Simulation summary

When MoO3 (orthorhombic alpha-MoO3, Pnma) is measured, the smallest direct gap is 3.2 eV (nanostructure, diffuse reflectance spectroscopy). When MoO3 (orthorhombic, Pnma) is measured, the band gap is 3.03 eV (powder, UV-vis diffuse reflectance). Within GW (G0W0 from r2SCAN), MoO3 in Pna21 is found to have a calculated least direct gap of 3.43 eV, a quasiparticle weight at valence top of 0.72, a quasiparticle weight at conduction bottom of 0.77, a calculated band gap with spin-orbit coupling of 3.36 eV and a calculated least direct gap with spin-orbit coupling of 3.41 eV.
Experiment gives K2Ti6O13 (C2/m) a band gap of 3.5 eV (powder). Within vdW-DF3-opt2, jeppeite (K2Ti6O13) in C2/m is found to have a calculated least direct gap of 2.96 eV.
C32H28MnO10 in P-1 was studied in HSE06, where its calculated least direct gap equals 2.71 eV.
fergusonite praseodymium niobate was studied in HSE06 (remark: 4f levels left out), where its calculated least direct gap equals 5.38 eV.
Within HSE06, rhombohedral K3SbSeS3 in R3c is found to have a calculated least direct gap of 3.13 eV, a calculated band gap with spin-orbit coupling of 3.07 eV and a calculated least direct gap with spin-orbit coupling of 3.07 eV.
Within HSE06, monoclinic K2Ca3F8 in C2/m is found to have a calculated least direct gap of 8.60 eV and a calculated band gap with spin-orbit coupling of 8.52 eV.
LiGaSeS in Cc was studied in HSE06, where its calculated least direct gap equals 3.62 eV and its calculated band gap with spin-orbit coupling equals 3.58 eV.
Within HSE06, orthorhombic YAgSnS4 in Imma is found to have a calculated least direct gap of 0.90 eV, a calculated band gap with spin-orbit coupling of 0.89 eV and a calculated least direct gap with spin-orbit coupling of 0.89 eV.
Within HSE06, rhombohedral Rb2MnU3O12 in R-3m is found to have a calculated least direct gap of 3.15 eV and a calculated band gap with spin-orbit coupling of 2.63 eV.
cubic Ag3TaS4 in P-43m was studied in HSE06, where its calculated least direct gap equals 3.33 eV and its calculated band gap with spin-orbit coupling equals 2.70 eV.
Cs2KInH6 in Fm-3m was studied in HSE06, where its calculated least direct gap equals 3.36 eV and its calculated band gap with spin-orbit coupling equals 3.00 eV.
triclinic Ba4YFe3O12 in P-1 was studied in HSE06, where its calculated least direct gap equals 1.78 eV.
Within HSE06, tetragonal KLiZnS2 in I-4m2 is found to have a calculated least direct gap of 3.72 eV.
tetragonal EuCuSF in P4/nmm was studied in HSE06, where its calculated least direct gap equals 2.19 eV.
monoclinic TiTa2O7 in C2/c was studied in HSE06, where its calculated least direct gap equals 3.93 eV.
monoclinic Sr4CrMoO8 in C2/m was studied in HSE06, where its calculated least direct gap equals 1.76 eV.
cubic ordered Mg0.75Zn0.25Te in P-43m was studied in r2SCAN+rVV10, where its calculated least direct gap equals 2.42 eV and its calculated band gap with spin-orbit coupling equals 2.15 eV.
pyrite-type MgSe2 in Pa-3 was studied in GW (G0W0 from r2SCAN), where its calculated least direct gap equals 3.45 eV, its quasiparticle weight at valence top equals 0.78, its quasiparticle weight at conduction bottom equals 0.78, its calculated band gap with spin-orbit coupling equals 3.23 eV and its calculated least direct gap with spin-orbit coupling equals 3.43 eV.
As measured, SrCrO4 (P21/c) has a band gap of 2.44 eV. Within GW (G0W0 from r2SCAN), SrCrO4 in I41/a is found to have a calculated least direct gap of 4.83 eV, a quasiparticle weight at valence top of 0.74, a quasiparticle weight at conduction bottom of 0.74, a calculated band gap with spin-orbit coupling of 4.76 eV and a calculated least direct gap with spin-orbit coupling of 4.83 eV.
orthorhombic YSI in Pmmn was studied in HSE06, where its calculated least direct gap equals 3.50 eV.
Within HSE06, tetragonal Ba2Sc2O5 in P4/mbm is found to have a calculated least direct gap of 4.00 eV and a calculated band gap with spin-orbit coupling of 4.00 eV.
Within HSE06, trigonal Rb2Y2TeS3 in P3m1 is found to have a calculated least direct gap of 2.68 eV, a calculated band gap with spin-orbit coupling of 1.47 eV and a calculated least direct gap with spin-orbit coupling of 2.45 eV.
Measurements on SiO2 (P42/mnm) find an optical gap of 8.75 eV (single crystal, 290 K, optical absorption threshold). Within HSE06, monoclinic silica in Cm is found to have a calculated least direct gap of 7.41 eV.
monoclinic Rb2SrSn2S4 in C2/m was studied in r2SCAN+rVV10, where its calculated least direct gap equals 1.18 eV and its calculated band gap with spin-orbit coupling equals 1.07 eV.